{"compound": "AgGa", "space_group": "R-3m", "method": "GGA-PBEsol", "atomic volume [Å³ per atom]": 16.6, "measured": "AgGa (Pm-3m): volume = 15.94 Å³/atom (diffraction)"}
{"compound": "Mo₄Ni₃Si₅", "space_group": "Amm2", "method": "r²SCAN", "net spin moment [Bohr magnetons per atom]": 0.00}
{"compound": "Cu₃PSe₃S", "space_group": "Cm", "system": "magnesium atom occupying a copper lattice site, 2a (0, 0, 0)", "method": "HSE", "remark": "further charges may be stable", "ε(+1/0) − Ev [eV]": 1.09, "donor ionization energy (+1/0) [eV]": 0.03}
{"compound": "SrCa₂AlO", "space_group": "P4/mmm", "method": "r²SCAN", "spectral reflectance R(λ) at 450 nm [%]": 38, "spectral reflectance R(λ) at 550 nm [%]": 37, "spectral reflectance R(λ) at 633 nm [%]": 33, "spectral reflectance R(λ) at 650 nm [%]": 32}
{"compound": "Sn2CuIn", "space_group": "P4/mmm", "method": "DFT-LDA", "softest optical mode frequency at q = 0 (negative if unstable) [1/cm]": -56.10}
{"compound": "CaRh₂GeSi", "space_group": "I4mm", "method": "r²SCAN", "electronic DOS at the Fermi energy [per eV per atom]": 0.27}
{"compound": "AlGeO3", "space_group": "P-31m", "system": "electrons", "method": "HSE06+SOC", "thermoelectric power (TEP) at 600 K with doping of 1e+18 per cubic centimetre [μV/K]": -475, "thermoelectric power (TEP) at 600 K with doping of 1e+19 per cubic centimetre [μV/K]": -280, "thermoelectric power (TEP) at 600 K with doping of 1e+20 per cubic centimetre [μV/K]": -112}
{"compound": "BaSrSb", "space_group": "P4/nmm", "method": "r²SCAN", "mean density of states in a window of roughly ±0.2 eV centred on EF [states/eV per atom]": 1.519}
{"compound": "CaPtO₃", "space_group": "Cmcm", "system": "CB electrons", "method": "r2SCAN+SOC", "thermoelectric power (TEP) at 600 K with doping of 1e+18 per cubic centimetre [μV/K]": -763, "thermoelectric power (TEP) at 600 K with doping of 1e+19 per cubic centimetre [μV/K]": -565, "thermoelectric power (TEP) at 600 K with doping of 1e+20 per cubic centimetre [μV/K]": -367, "thermoelectric power (TEP) at 600 K with doping of 1e+21 per cubic centimetre [μV/K]": -177}
{"compound": "Ca14Si19", "space_group": "R-3c", "method": "r²SCAN", "compression modulus [GPa]": 61}
{"compound": "Li₃Ce₃TiS₈", "space_group": "R-3m", "method": "r²SCAN", "electronic DOS at the Fermi energy [per eV per atom]": 0.39}
{"compound": "YMoN₃", "space_group": "C2/c", "system": "holes", "method": "r2SCAN+SOC", "maximum S²σ/τ at 300 K [×10¹⁰ W/(m K² s)]": 5.2, "maximum S²σ/τ at 600 K [×10¹⁰ W/(m K² s)]": 14, "maximum S²σ/τ at 900 K [×10¹⁰ W/(m K² s)]": 23}
{"compound": "Cs2LiCr(CN)6", "space_group": "Fm-3m", "method": "r²SCAN", "average spin moment per Cr atom including induced moments [μB]": 3}
{"compound": "SrSnF₄", "space_group": "P4/mmm", "method": "r²SCAN", "calculated VBM–CBM gap [eV]": 3.33}
{"compound": "La₂Ni₃Zn₂", "space_group": "C2/m", "method": "r²SCAN", "shear modulus [GPa]": 15.9, "Young modulus [GPa]": 44.9, "Poisson's ratio": 0.41, "volumetric mass density [g/cm^3]": 6.98, "inverse volume compressibility [GPa]": 80.5, "universal anisotropy index A^U": 9.8}
{"compound": "EuZnGe", "space_group": "P6₃/mmc", "method": "mBEEF", "net spin moment [Bohr magnetons per atom]": 2.34, "measured": "saturation moment per atom = 2.333 μB (hexagonal ZrBeSi-type, single crystal, in a saturating field, 1.8 K, SQUID magnetometry)"}
{"compound": "AgCuNiSn", "space_group": "P21/m", "system": "(010) surface, 6.5 Å film", "method": "r²SCAN", "surface energy [J/m²]": 1.04}
{"compound": "In₄SnS₇", "space_group": "Pc", "method": "r2SCAN+rVV10", "atomic volume [Å³ per atom]": 27.6}
{"compound": "TmRhSn", "space_group": "P-62m", "system": "(11-20) surface, ending in 2 Sn over 3 Rh and, on the other side, ending in Sn over 2 Tm", "method": "r²SCAN", "averaged surface energy E_surf [J/m²]": 1.50, "tensile surface stress averaged over both faces and all in-plane directions [N/m]": 1.6}
{"compound": "HgCN2", "space_group": "P21/c", "system": "at 4 GPa", "method": "HSE", "calculated Eg^dir [eV]": 3.228}
{"compound": "CrPt₅", "space_group": "P4/mmm", "system": "under biaxial strain of -0.5% in the (001) plane", "method": "GGA-PBEsol", "unit-cell edge length a [Å]": 2.693, "cell parameter along the c axis [Å]": 11.83, "volumetric mass density [g/cm^3]": 19.88, "average distance from each atom to its closest neighbor [Å]": 2.647, "shortest bond length from Pt to its first coordination sphere [Å]": 2.601, "longest Pt–X distance (X = first-shell neighbor) [Å]": 2.835}
{"compound": "Mg2Ir5SiB2", "space_group": "P4/mbm", "system": "(100) surface, ending in Mg over Ir", "method": "r²SCAN", "workfunction [eV]": 4.62}
{"compound": "Hf5TaAg2", "space_group": "P-4m2", "method": "r2SCAN+SOC", "mean density of states in a window of roughly ±0.2 eV centred on EF [states/eV per atom]": 0.873}
{"compound": "LiMgAl₃H₁₂", "space_group": "P2₁/c", "method": "r²SCAN", "E_hull [meV per atom]": 39, "cohesive energy Ec [eV/atom]": 2.60, "volumetric mass density [g/cm^3]": 0.99}
{"compound": "In₆MoO₁₂", "space_group": "R-3", "system": "CB electrons", "method": "r2SCAN+SOC", "thermoelectric power (TEP) at 900 K with doping of 1e+18 per cubic centimetre [μV/K]": -808, "thermoelectric power (TEP) at 900 K with doping of 1e+19 per cubic centimetre [μV/K]": -610, "thermoelectric power (TEP) at 900 K with doping of 1e+20 per cubic centimetre [μV/K]": -411, "thermoelectric power (TEP) at 900 K with doping of 1e+21 per cubic centimetre [μV/K]": -212}
{"compound": "ZrPdGa", "space_group": "P6₃/mmc", "method": "HISS+SOC", "atomic volume [Å³ per atom]": 17.0}
{"compound": "Ba₂TiO₄", "space_group": "P2₁/c", "system": "oxygen interstitial", "method": "HSE", "ε(+2/+1) − Ev [eV]": 0.56, "Ec − ε(+2/+1) [eV]": 5.20, "ε(+1/0) − Ev [eV]": 0.67, "donor ionization energy (+1/0) [eV]": 5.10, "ε(0/−2) − Ev [eV]": 2.62, "Ec − ε(0/−2) [eV]": 3.15}
{"compound": "RbTbS₂", "space_group": "R-3m", "method": "the study of doping limits (r2SCAN+rVV10, against HSE06's band edges)", "n-type doping limit below the conduction band minimum [eV]": -0.90, "lowest Fermi level attainable by p-type doping, referenced to the VBM [eV]": -0.04, "larger of the doping-limit offsets EC − E_lim(n) and E_lim(p) − EV [eV]": -0.04}
{"compound": "Sc₄Pd₃Au₂", "space_group": "C2/m", "method": "r²SCAN", "ε1 at 633 nm": -2.2, "dielectric loss factor ε″ at 633 nm wavelength": 9.6}
{"compound": "RaVN₂", "space_group": "Cmce", "method": "r²SCAN", "me*[100] [m_e]": 0.98, "c-axis electron effective mass [m_e]": 3.0, "electron effective mass me* along the b direction [m_e]": 8.2}
{"compound": "In3Al2PSb4", "space_group": "Cm", "system": "(010) surface, 6.6 Å film", "method": "DFT-LDA", "surface electron affinity [eV]": 4.67}
{"compound": "Yb2Ge2O7", "space_group": "Fd-3m", "method": "r²SCAN", "shear modulus [GPa]": 128, "Young modulus [GPa]": 322, "Poisson's ratio": 0.26, "volumetric mass density [g/cm^3]": 8.44, "inverse volume compressibility [GPa]": 221, "universal anisotropy index A^U": 0.02}